Calculated properties

* sodium copper tin chloride (NaCuSnCl6) in P-31c, #163: r²SCAN+rVV10 absolute value of the nuclear quadrupole coupling constant of chlorine 31.2 MHz, highest NQR transition frequency for Cl 16.3 MHz
* calcium palladium germanide (Ca2Pd6Ge) in R-3m, #166: r2SCAN absolute value of the nuclear quadrupole coupling constant of palladium 137 MHz, highest NQR transition frequency for Pd 41.0 MHz, Ge-site Vzz -9.37 ×10²¹ V/m², EFG asymmetry (Ge) 0.00, absolute value of the nuclear quadrupole coupling constant of germanium 44.4 MHz, highest NQR transition frequency for Ge 7.40 MHz
* intermetallic ScCo2Sn in P63/mmc, #194: r2SCAN absolute value of the nuclear quadrupole coupling constant of cobalt 16.0 MHz, highest NQR transition frequency for Co 3.15 MHz, Sn-site Vzz -6.28 ×10²¹ V/m², EFG asymmetry (Sn) 0.53
* intermetallic ZrMn2Al5 in I4/mmm, #139: r2SCAN absolute value of the nuclear quadrupole coupling constant of manganese 22.3 MHz, highest NQR transition frequency for Mn 6.68 MHz
* YMg2GeN in P4/mmm: r2SCAN absolute value of the nuclear quadrupole coupling constant of nitrogen 1.76 MHz, highest NQR transition frequency for N 1.32 MHz
* NiPd(BO3)2 in R-3, #148: r²SCAN+U absolute value of the nuclear quadrupole coupling constant of boron 2.66 MHz, highest NQR transition frequency for B 1.33 MHz, O-site Vzz -11.3 ×10²¹ V/m², EFG asymmetry (O) 0.80, absolute value of the nuclear quadrupole coupling constant of oxygen 7.02 MHz, highest NQR transition frequency for O 1.92 MHz
* intermetallic Sr3Zn2In in Cmmm, #65: r2SCAN absolute value of the nuclear quadrupole coupling constant of indium 70.5 MHz, highest NQR transition frequency for In 11.7 MHz
* Li2MnV(PO4)2F2 in P-1, #2: r²SCAN+U absolute value of the nuclear quadrupole coupling constant of manganese 20.5 MHz, highest NQR transition frequency for Mn 5.57 MHz, V-site Vzz -8.51 ×10²¹ V/m², EFG asymmetry (V) 0.30, absolute value of the nuclear quadrupole coupling constant of vanadium 10.7 MHz, highest NQR transition frequency for V 2.27 MHz
* intermetallic La2Mg2Ru in I4/mmm, #139: r2SCAN absolute value of the nuclear quadrupole coupling constant of magnesium 1.47 MHz, highest NQR transition frequency for Mg 0.442 MHz, Ru-site Vzz 3.91 ×10²¹ V/m², EFG asymmetry (Ru) 0.00, absolute value of the nuclear quadrupole coupling constant of ruthenium 43.5 MHz, highest NQR transition frequency for Ru 13.0 MHz
* Ba2TaWO6 in Fm-3m: r²SCAN+U absolute value of the nuclear quadrupole coupling constant of tantalum 15.6 MHz, highest NQR transition frequency for Ta 3.34 MHz, W-site Vzz -0.43 ×10²¹ V/m², EFG asymmetry (W) 0.00, O-site Vzz 3.53 ×10²¹ V/m², EFG asymmetry (O) 0.09
* scheelite-type NaIO4 in I41/a, #88: r2SCAN absolute value of the nuclear quadrupole coupling constant of iodine 25.7 MHz, highest NQR transition frequency for I 7.71 MHz, O-site Vzz 19.1 ×10²¹ V/m², EFG asymmetry (O) 0.07, absolute value of the nuclear quadrupole coupling constant of oxygen 11.8 MHz, highest NQR transition frequency for O 3.54 MHz [observed: NQR frequency = 13.285 MHz (for I, for ¹²⁷I, at 18 K, by nuclear quadrupole resonance)]
* La2YbNiPt2Pb3 in Amm2, #38: r2SCAN absolute value of the nuclear quadrupole coupling constant of nickel 11.3 MHz, highest NQR transition frequency for Ni 5.73 MHz
* intermetallic SrLaPt2 in P21/m, #11: r2SCAN absolute value of the nuclear quadrupole coupling constant of lanthanum 5.85 MHz, highest NQR transition frequency for La 1.21 MHz
* intermetallic SrCa2Ag2Sn2 in R-3m, #166: r2SCAN absolute value of the nuclear quadrupole coupling constant of calcium 0.699 MHz, highest NQR transition frequency for Ca 0.150 MHz, Ag-site Vzz 15.5 ×10²¹ V/m², EFG asymmetry (Ag) 0.00, Sn-site Vzz 0.91 ×10²¹ V/m², EFG asymmetry (Sn) 0.00
* Nb2Mn3Pd in Ama2: r2SCAN absolute value of the nuclear quadrupole coupling constant of palladium 41.6 MHz, highest NQR transition frequency for Pd 12.5 MHz
* C8H10K2N2Zn in C2/c: r²SCAN+rVV10 absolute value of the nuclear quadrupole coupling constant of nitrogen 3.72 MHz, highest NQR transition frequency for N 2.86 MHz
* C10H18N2S2 in C2/c, #15: r²SCAN+rVV10 absolute value of the nuclear quadrupole coupling constant of sulfur 33.9 MHz, highest NQR transition frequency for S 19.0 MHz
* yavapaiite-type BaHf(PO4)2: r2SCAN absolute value of the nuclear quadrupole coupling constant of hafnium 1271 MHz, highest NQR transition frequency for Hf 268 MHz, P-site Vzz -2.92 ×10²¹ V/m², EFG asymmetry (P) 0.05
* intermetallic CaAg2ZnGa in Imm2, #44: r2SCAN absolute value of the nuclear quadrupole coupling constant of zinc 7.26 MHz, highest NQR transition frequency for Zn 1.93 MHz, Ga-site Vzz -3.37 ×10²¹ V/m², EFG asymmetry (Ga) 0.69, absolute value of the nuclear quadrupole coupling constant of gallium 14.0 MHz, highest NQR transition frequency for Ga 7.51 MHz
* LaHO in P4/nmm: r2SCAN absolute value of the nuclear quadrupole coupling constant of hydrogen 0.0046 MHz, highest NQR transition frequency for H 0.0039 MHz
* BaMgMnS3 in Cmcm: r2SCAN absolute value of the nuclear quadrupole coupling constant of magnesium 1.48 MHz, highest NQR transition frequency for Mg 0.443 MHz, Mn-site Vzz -2.20 ×10²¹ V/m², EFG asymmetry (Mn) 0.15, absolute value of the nuclear quadrupole coupling constant of manganese 17.6 MHz, highest NQR transition frequency for Mn 5.24 MHz
* magnesium iridium gallium boride (Mg2Ir5GaB2) in P4/mbm, #127: r2SCAN absolute value of the nuclear quadrupole coupling constant of gallium 19.1 MHz, highest NQR transition frequency for Ga 9.56 MHz, B-site Vzz 0.30 ×10²¹ V/m², EFG asymmetry (B) 0.18, absolute value of the nuclear quadrupole coupling constant of boron 0.294 MHz, highest NQR transition frequency for B 0.148 MHz
* LiCdAsS4 in I-4: r²SCAN+rVV10 absolute value of the nuclear quadrupole coupling constant of sulfur 34.9 MHz, highest NQR transition frequency for S 17.9 MHz
* ZnAl2S4 in I-4: r2SCAN absolute value of the nuclear quadrupole coupling constant of sulfur 12.9 MHz, highest NQR transition frequency for S 6.48 MHz
* VFe4Ga in C2/m: r2SCAN absolute value of the nuclear quadrupole coupling constant of gallium 15.5 MHz, highest NQR transition frequency for Ga 7.86 MHz
* intermetallic Lu2Ni2Al in Immm, #71: r2SCAN absolute value of the nuclear quadrupole coupling constant of nickel 17.8 MHz, highest NQR transition frequency for Ni 8.91 MHz, Al-site Vzz 2.45 ×10²¹ V/m², EFG asymmetry (Al) 0.59, absolute value of the nuclear quadrupole coupling constant of aluminum 8.67 MHz, highest NQR transition frequency for Al 2.45 MHz
* cesium nickel platinum selenide (Cs2Ni2PtSe4) in Fmmm, #69: r²SCAN+rVV10 absolute value of the nuclear quadrupole coupling constant of nickel 50.9 MHz, highest NQR transition frequency for Ni 25.9 MHz, Se-site Vzz 7.12 ×10²¹ V/m², EFG asymmetry (Se) 0.44
* calcium mercury titanium oxide (CaHgTi2O6) in C2/c, #15: r2SCAN absolute value of the nuclear quadrupole coupling constant of titanium 12.2 MHz, highest NQR transition frequency for Ti 2.46 MHz
* cesium sodium cobalt hydride (Cs2NaCoH6) in P-3m1, #164: r2SCAN absolute value of the nuclear quadrupole coupling constant of sodium 9.38 MHz, highest NQR transition frequency for Na 4.69 MHz, Co-site Vzz 0.84 ×10²¹ V/m², EFG asymmetry (Co) 0.00, absolute value of the nuclear quadrupole coupling constant of cobalt 8.50 MHz, highest NQR transition frequency for Co 1.82 MHz
* intermetallic ScAuAl2 in P4/mmm, #123: r2SCAN absolute value of the nuclear quadrupole coupling constant of aluminum 6.59 MHz, highest NQR transition frequency for Al 1.77 MHz
* intermetallic Sc5Al2Bi2 in Cmce, #64: r2SCAN absolute value of the nuclear quadrupole coupling constant of bismuth 50.8 MHz, highest NQR transition frequency for Bi 8.47 MHz
* calcium lanthanum platinum phosphide (CaLaPt2P2) in P-3m1, #164: r2SCAN absolute value of the nuclear quadrupole coupling constant of lanthanum 17.5 MHz, highest NQR transition frequency for La 3.76 MHz, P-site Vzz -4.63 ×10²¹ V/m², EFG asymmetry (P) 0.00